With r²SCAN+rVV10, we obtain for TlCdAsTe3 (#11) a magnitude of e²qQ/h at the As site of 47.2 MHz and a highest nuclear quadrupole resonance frequency of arsenic of 25.1 MHz.
With r2SCAN, we obtain for SrSeO3 (P21/c) an electronic band gap at the r2SCAN level without SOC of 4.87 eV.
With r²SCAN + SOC, we obtain for C9H15NO2 (#1) a r2SCAN band gap with spin-orbit coupling of 3.91 eV.
With r2SCAN, we obtain for BaRhAl9 (#194) a R(450 nm) of 65 %, a R(550 nm) of 64 %, a R(633 nm) of 66 % and a R(650 nm) of 65 %.
Calculations on Ag2InAlO4 (#12) with r2SCAN yield a calculated band gap of 1.29 eV.
With r²SCAN+rVV10, we obtain for C15H14BrN3O4 (P21) a first-neighbor distance r(H–N) of 1.04 angstrom, a first-neighbor distance r(C–H) of 1.08 angstrom, a first-neighbor distance r(C–O) of 1.21 angstrom, a first-neighbor distance r(O–N) of 1.22 angstrom, a first-neighbor distance r(C–N) of 1.35 angstrom and a shortest C–C distance of 1.37 angstrom.
With HSE06, we obtain for a Se self-interstitial (Se_i) in SnSiSe3 (#14) a (2+/+) thermodynamic transition level above the valence band edge of 0.41 eV, a (2+/+) thermodynamic transition level below the conduction band edge of 1.80 eV, a (+/0) thermodynamic transition level above the valence band edge of 0.48 eV, a (+/0) thermodynamic transition level below the conduction band edge of 1.73 eV, a (0/2−) thermodynamic transition level above the valence band edge of 1.03 eV and a (0/2−) thermodynamic transition level below the conduction band edge of 1.18 eV.
With r²SCAN+rVV10, we obtain for BaPdF4 (#140) a volume per atom of 17.1 Å^3/atom.
With r2SCAN, we obtain for La3Cu2S6 (#139) a 5d-projected local density of states at the Fermi level per eV per lanthanum atom of 0.015, a 4f-projected local density of states at the Fermi level per eV per lanthanum atom of 0.011, a 3d-projected local density of states at the Fermi level per eV per copper atom of 0.17 and a 3p-projected local density of states at the Fermi level per eV per sulfur atom of 0.089.
Calculations on YNi4As2 (#166) with r2SCAN yield a 4d-projected local density of states at the Fermi level per eV per yttrium atom of 0.36, a 3d-projected local density of states at the Fermi level per eV per nickel atom of 0.67, a 4s-projected local density of states at the Fermi level per eV per arsenic atom of 0.024 and a 4p-projected local density of states at the Fermi level per eV per arsenic atom of 0.24.
Calculations on ordered TaAs0.5P0.5 (#44) with SevenNet-0 (machine-learned potential) (remark: without LO-TO splitting) yield an ω_max(Γ) of 332 cm^-1.
Calculations on HgCd3Se2Te2 (#38) with PET-MAD-S 1.6 (machine-learned potential) yield a lowest Γ-point phonon frequency excluding acoustic modes (imaginary reported as negative) of 20.33 cm^-1, an isotropic average of the lattice thermal conductivity tensor at room temperature of 1.331 W m-1 K-1 and an orientation-averaged phonon thermal conductivity at room temperature for isotopically pure material of 1.339 W m-1 K-1.
Calculations on In5As3Se3 (#25) with HSE06 + SOC yield an intrinsic Seebeck coefficient along the a axis at 600 K of -415 uV/K, an intrinsic Seebeck coefficient along the a axis at 900 K of -269 uV/K, a Seebeck tensor component S_bb at 600 K without doping of -745 uV/K, a Seebeck tensor component S_bb at 900 K without doping of -508 uV/K, a c-axis Seebeck coefficient α_c (undoped, T = 600 K) of -666 uV/K and a c-axis Seebeck coefficient α_c (undoped, T = 900 K) of -455 uV/K.
In experiments on BeTe (F-43m), the electronic permittivity is 6.9. With r2SCAN, we obtain for BeTe (F-43m) an electronic contribution to the dielectric constant of 6.88.
With r2SCAN, we obtain for La2Pd4AlSi3 (#115) a plasma energy of 4.10 eV, a root mean square (RMS) electron velocity on the Fermi surface of 4.56 ×10⁵ m/s, a ρ_0 × λ of 14.6 ×10⁻¹⁶ Ω m², a smallest intraband plasma frequency of 2.36 eV, a maximum plasma energy ħω_p of 4.74 eV and a resistivity–mean free path product along the best axis of 11.1 ×10⁻¹⁶ Ω m².
Experimentally, BiSI (Pnma) has a volume of 29.62 Å³/atom (diffraction). With r²SCAN+D3(BJ), we obtain for bismuth thioiodide (#156) a volume per atom of 32.8 Å^3/atom.
Calculations on Co2TeO3 (#15) with r²SCAN+U yield a phonon free energy F_ph(50 K) of 54 meV atom⁻¹, a phonon free energy F_ph(100 K) of 51 meV atom⁻¹, a phonon free energy F_ph(200 K) of 38 meV atom⁻¹, a phonon free energy F_ph(298 K) of 16 meV atom⁻¹, a phonon free energy F_ph(600 K) of -88 meV atom⁻¹ and a phonon free energy F_ph(1000 K) of -284 meV atom⁻¹.
With r2SCAN, we obtain for HfGa2Ge (#139) a plasma energy of 6.49 eV, a root mean square (RMS) electron velocity on the Fermi surface of 6.91 ×10⁵ m/s, a ρ_0 × λ of 8.82 ×10⁻¹⁶ Ω m², a smallest intraband plasma frequency of 6.24 eV, a maximum plasma energy ħω_p of 6.96 eV and a resistivity–mean free path product along the best axis of 7.32 ×10⁻¹⁶ Ω m².
With r2SCAN, we obtain for SrRhIrP2 (#154) an elastic tensor component C11 of 199 GPa, an elastic tensor component C12 of 113 GPa, an elastic tensor component C13 of 93.9 GPa, an elastic tensor component C33 of 228 GPa, an elastic tensor component C44 of 72.5 GPa and an elastic tensor component C14 of 7.4 GPa.
Calculations on Hf3Ru2Cu (#123) with r2SCAN yield an unscreened Drude plasma energy of 4.07 eV, a minimum unscreened plasma energy over polarizations of 3.46 eV, an energy of the lowest-lying plasmon of 13.02 eV, a solar-weighted absorptance of an optically thick sample of 46 %, a VLT (10 nm film) of 24 % and an energy width ΔE of the hyperbolic window of 0.00 eV.
With r²SCAN+rVV10, we obtain for P6/mmm TaB2(10-11) on Fm-3m CaF2(110) (remark: this method failed a lab check: work of separation) a work per unit area to separate the interface into two free surfaces of 0.704 J/m².
With r²SCAN+rVV10, we obtain for the BiScSe3 (10-2) surface (#11) a γ_surf of 0.45 J/m².
With r2SCAN, we obtain for Sc2Pd3Ag4 (#12) an E_form of -0.46 eV per atom.
With r2SCAN, we obtain for HfGeBr6 (#12) an electronic band gap at the r2SCAN level without SOC of 2.57 eV.